First-principles data

Crystal, Space group, System, Functional, Result, experiment
monoclinic Al6Ti, C2/m, -, GGA-PBEsol, lattice constant a 9.604 Å; lattice constant b 2.834 Å; lattice constant c 8.449 Å; density 3.065 g/cm³; mean distance to the nearest neighbour 2.756 Å; β of the conventional cell 98.71 °, -
tetragonal TiCu2Rb2S4, P42/mcm, -, optB86b-vdW, lattice constant a 5.569 Å; lattice constant c 13.137 Å, "a = 5.605, c = 13.154 Å (153 K, X-ray diffraction)"
3R-MoSSe, R3m, at 4 GPa, r²SCAN+D3(BJ), lattice constant a 3.205 Å; lattice constant c 18.07 Å; density 6.417 g/cm³; mean distance to the nearest neighbour 2.431 Å; shortest distance from Se to its first shell of neighbours 2.507 Å; longest distance from Se to its first shell of neighbours 2.507 Å, -
monoclinic Pd2PtSe6, C2/m, -, r²SCAN+rVV10, lattice constant a 11.86 Å; lattice constant b 3.747 Å; lattice constant c 8.166 Å; density 8.088 g/cm³; mean distance to the nearest neighbour 2.515 Å; β of the conventional cell 93.99 °, -